First-principles data

At the r²SCAN level, rhombohedral Sc<sub>2</sub>SbAsO<sub>6</sub> (R3m, #160) (biaxially strained by +1.6% in the (10-10) plane) shows a frequency of the lowest Γ-point optical mode (negative values denote imaginary frequencies) of 73.50 cm-1.
At the GGA-PBEsol level, tetragonal MgZnSn<sub>2</sub>As<sub>4</sub> (I-4, #82) (biaxially strained by -1% in the (100) plane) shows a frequency of the lowest Γ-point optical mode (negative values denote imaginary frequencies) of 54.41 cm-1.
At the GGA-PBEsol level, cubic TiMo<sub>2</sub>Pt (F-43m, #216) shows a frequency of the lowest Γ-point optical mode (negative values denote imaginary frequencies) of 117.2 cm-1.
Experimentally, Pb0.8Sn0.2Te0.6Se0.4 (alloy, Fm-3m) has a thermal conductivity of 0.64 W/(m K) (295 K, less the electrons' part). At the GGA-PBEsol level, rhombohedral Pb<sub>4</sub>SnSe<sub>2</sub>Te<sub>3</sub> (R3m, #160) shows a frequency of the lowest Γ-point optical mode (negative values denote imaginary frequencies) of 32.18 cm-1, a lattice thermal conductivity at 300 K, averaged over x, y and z of 1.185 W/(m·K), a phonon thermal conductivity perpendicular to the c-axis at 300 K of 1.164 W/(m·K), a c-axis lattice thermal conductivity at 300 K of 1.229 W/(m·K) and an isotopically pure lattice thermal conductivity κ<sub>pure</sub> at 300 K, averaged over x, y and z of 1.188 W/(m·K).
According to HSE06, tetragonal CuPO<sub>2</sub> (I-42d, #122) (remark: doubtful: it relaxed to a cell whose proportions differ from the given one's by over 8%) has a frequency of the lowest Γ-point optical mode (negative values denote imaginary frequencies) of -781.7 cm-1.
At the HSE06 level, tetragonal B<sub>3</sub>P<sub>2</sub>Sb (P-4m2, #115) shows a frequency of the lowest Γ-point optical mode (negative values denote imaginary frequencies) of 106.9 cm-1.
According to GGA-PBEsol, orthorhombic BaMgAg<sub>2</sub>Zn (Imm2, #44) has a frequency of the lowest Γ-point optical mode (negative values denote imaginary frequencies) of 74.59 cm-1, an electron-phonon mass enhancement parameter λ of 0.331 and an electron mean free path λ (300 K) of 9.475 nm.
At the HSE06 level, La2Pt2Al (Immm) shows a frequency of the lowest Γ-point optical mode (negative values denote imaginary frequencies) of 79.92 cm-1.
At the r²SCAN level, tetragonal VGaFe<sub>2</sub> (P4/mmm, #123) (lattice fixed to that of VGaRu<sub>2</sub>) (remark: doubtful) shows a frequency of the lowest Γ-point optical mode (negative values denote imaginary frequencies) of 81.87 cm-1.
At the PET-OMat-S (machine-learned potential) level, hexagonal Mg<sub>2</sub>ZnAl (P6<sub>3</sub>/mmc, #194) shows a frequency of the lowest Γ-point optical mode (negative values denote imaginary frequencies) of 50.87 cm-1.
At the r²SCAN level, BeIn2SnAs2P2 (C2) shows a frequency of the lowest Γ-point optical mode (negative values denote imaginary frequencies) of 74.42 cm-1.
According to r²SCAN, tetragonal V<sub>2</sub>Al (I4/mmm, #139) has a frequency of the lowest Γ-point optical mode (negative values denote imaginary frequencies) of 275.6 cm-1.
At the PET-MAD-S 1.6 (machine-learned potential) level, rhombohedral HgZn<sub>4</sub>Se<sub>3</sub>Te<sub>2</sub> (R3m, #160) shows a frequency of the lowest Γ-point optical mode (negative values denote imaginary frequencies) of 23.27 cm-1.
At the GGA-PBEsol level, orthorhombic Y<sub>2</sub>InGe (Amm2, #38) shows a frequency of the lowest Γ-point optical mode (negative values denote imaginary frequencies) of 77.52 cm-1, an electron-phonon mass enhancement parameter λ of 0.318 and an electron mean free path λ (300 K) of 5.422 nm.
According to HISS, monoclinic Sr<sub>6</sub>AsN (C2/m, #12) (uniaxial strain ∥ [100]: -3%) has a frequency of the lowest Γ-point optical mode (negative values denote imaginary frequencies) of 52.79 cm-1.
At the rVV10 level, triclinic NO<sub>2</sub> (P-1, #2) shows a frequency of the lowest Γ-point optical mode (negative values denote imaginary frequencies) of 67.68 cm-1.
At the HSE06 level, Na3AgTe (P63/m) shows a frequency of the lowest Γ-point optical mode (negative values denote imaginary frequencies) of -32.45 cm-1.
At the Stillinger-Weber (force field) level, rhombohedral ordered CdS<sub>0.25</sub>Se<sub>0.75</sub> (R3m, #160) (biaxially strained by +1% in the (0001) plane) shows a frequency of the lowest Γ-point optical mode (negative values denote imaginary frequencies) of 51.55 cm-1.
At the SevenNet-0 (machine-learned potential) level, MoNi4 (I4/m) (+3% biaxial strain in the (001) plane) shows a frequency of the lowest Γ-point optical mode (negative values denote imaginary frequencies) of 153.7 cm-1.
At the r²SCAN level, orthorhombic Hf<sub>2</sub>ZrGa<sub>3</sub> (Cmmm, #65) (+2.25% biaxial strain parallel to (001), zero out-of-plane strain) shows a frequency of the lowest Γ-point optical mode (negative values denote imaginary frequencies) of 102.6 cm-1.
According to r²SCAN, monoclinic ordered Al<sub>1.75</sub>In<sub>0.25</sub>O<sub>3</sub> (Pm, #6) has a frequency of the lowest Γ-point optical mode (negative values denote imaginary frequencies) of -29.64 cm-1, an average ε<sub>∞</sub> of 2.922 and a n<sub>∞</sub> (orientational average) of 1.710.
At the GGA-PBEsol level, trigonal Sr<sub>3</sub>Ti<sub>2</sub>SnO<sub>9</sub> (P-3m1, #164) shows a frequency of the lowest Γ-point optical mode (negative values denote imaginary frequencies) of -30.55 cm-1, an average ε<sub>∞</sub> of 5.342, a n<sub>∞</sub> (orientational average) of 2.311 and a birefringence Δn (n<sub>e</sub> − n<sub>o</sub>) of -0.025.
At the PET-OMat-S (machine-learned potential) level, B20 RuGe (P2<sub>1</sub>3, #198) (uniaxially strained by +2% along [111], zero transverse strain) shows a frequency of the lowest Γ-point optical mode (negative values denote imaginary frequencies) of 101.4 cm-1.
At the r²SCAN level, rhombohedral Zr<sub>5</sub>C (R-3m, #166) shows a frequency of the lowest Γ-point optical mode (negative values denote imaginary frequencies) of 39.94 cm-1.
According to HSE06, orthorhombic WO<sub>3</sub> (Pbcn, #60) (at p = 12 GPa) has a frequency of the lowest Γ-point optical mode (negative values denote imaginary frequencies) of -101.7 cm-1.
According to HSE06, tetragonal Y<sub>3</sub>Ru<sub>2</sub>In (P4/mmm, #123) has a frequency of the lowest Γ-point optical mode (negative values denote imaginary frequencies) of 69.92 cm-1.
According to PET-OMat-S (machine-learned potential), monoclinic Ta<sub>5</sub>Cr (C2/m, #12) (uniaxial strain ∥ [001]: +1%) has a frequency of the lowest Γ-point optical mode (negative values denote imaginary frequencies) of 88.68 cm-1.
At the GGA-PBEsol level, cubic CuAgZnIn (F-43m, #216) shows a frequency of the lowest Γ-point optical mode (negative values denote imaginary frequencies) of 97.09 cm-1.
According to BEEF-vdW, KrH2 (P42/mnm) has a frequency of the lowest Γ-point optical mode (negative values denote imaginary frequencies) of -77.62 cm-1.
According to HSE06, TiPt4Al (Cmmm) has a frequency of the lowest Γ-point optical mode (negative values denote imaginary frequencies) of 63.87 cm-1.
According to GGA-PBEsol, TiTaP (Pmmn) has a frequency of the lowest Γ-point optical mode (negative values denote imaginary frequencies) of 127.0 cm-1.
At the GGA-PBEsol level, tetragonal MgHfN<sub>2</sub> (I4<sub>1</sub>/amd, #141) shows a frequency of the lowest Γ-point optical mode (negative values denote imaginary frequencies) of 132.0 cm-1.